DFT results

We ran vdW-DF3-opt2 on Sr3As2 (space group P-3m1) and found that its hole mass (harmonic mean over directions) is 0.268 m_e, its shear modulus (Hill average) is 16.78 GPa, its Young's modulus (Hill average) is 43.39 GPa, its elastic constant C11 is 66.73 GPa and its elastic constant C12 is 30.60 GPa. We ran r²SCAN on marcasite-type iron diphosphide and found that its strongest infrared line is 319 cm-1, its strongest infrared line's intensity is 1527 km/mol, its total infrared intensity is 3381 km/mol and its highest polar longitudinal frequency is 498 cm-1. We ran LDA on calcium orthostannate (space group I4/mmm) and found that its computed band gap is 2.9 eV. Experiment gives Ca2SnO4 (Pbam) a band gap of 5.05 eV. We ran HSE on V6Li2O15 (space group C2/m) and found that its computed gap of one spin is 3.71 eV. When Cs5SnP3 (space group P21/c) is calculated with r²SCAN, the volume is 38 Å³ per atom. When InNiCu2S4 (space group I-42m) is calculated with r²SCAN, the computed band gap is 0.0 eV. We ran PET-MAD-S 1.6 (machine-learned potential) on AgIn2 (space group R-3m) (remark: doubtful: it relaxed to a cell whose proportions differ from the given one's by over 8%) and found that its volume is 23 Å³ per atom. In the lab, AgIn2 (I4/mcm) shows a volume of 22.17 Å³/atom (diffraction). We ran LDA on Sb3AlN3As (space group Pm) and found that its density of states within about 0.2 eV of the Fermi level is 0.254 states/eV per atom. We ran r²SCAN+rVV10 on PaRb3S8 (space group I-42m) and found that its hole mass (in the ab plane) is 1.6 m_e and its hole mass (along c) is 1.6 m_e. We ran r²SCAN+rVV10 on InAgGeTe4 (space group I-4) and found that its bulk modulus is 33 GPa. We ran r²SCAN on Ca2TeO5 (space group C2/c) and found that its gap slope with pressure is 42.4 meV/GPa, its computed gap slope with log volume is -4.62 eV, its computed least direct gap slope with log volume is -4.44 eV and its hydrostatic bulk modulus is 109 GPa. When AgZnGaS3 (space group Cm) is calculated with r²SCAN + SOC, the undoped Seebeck coefficient (900 K) is -474 μV/K. We ran r²SCAN+rVV10 on the 57Fe Mössbauer spectrum of C14H8F12FeP2 (space group C2/c) and found that its isomer shift against α-iron (Fe) is 0.42 mm/s, its quadrupole splitting (Fe) is 1.87 mm/s, its field gradient Vzz (Fe) is 11.1 ×10²¹ V/m² and its field gradient's asymmetry (Fe) is 0.29. We ran r²SCAN+rVV10 on the Mo(100)/Zr3GeO8(001) interface and found that its shortest distance across is 2.04 Å and its interface dipole is -0.606 eV. When Sc3As2Te (space group P63/mmc) is calculated with r²SCAN, the density of states within about 0.4 eV of the Fermi level is 0.308 states/eV per atom. When Si3O4 (space group C222) is calculated with r²SCAN, the volume is 13 Å³ per atom.